cubic CaSiO3 perovskite (Pm-3m) by LDA => volume per atom 8.9 Å^3/atom [measured: CaSiO3 (P-1): volume 13.23 Å³/atom (diffraction)]
C4 Hf3 W1 (No. 194) by r2SCAN => volume per atom 11.8 Å^3/atom
MnCu3 (Pm-3m) by r2SCAN => volume per atom 12.4 Å^3/atom
InAlPAs (Pmm2) by MACE-MPA-0 (machine-learned potential) => volume per atom 24.8 Å^3/atom
Ga1 Re5 (No. 65) by MS-B86bl => volume per atom 14.5 Å^3/atom
LiAuSe (Fddd) by r2SCAN => volume per atom 21.5 Å^3/atom
Ag2PdO2 (Immm) by vdW-DF-cx => volume per atom 13.4 Å^3/atom [measured: volume 13.56 Å³/atom (diffraction)]
ZrHSeI (R3m) by r2SCAN+rVV10 => volume per atom 20.8 Å^3/atom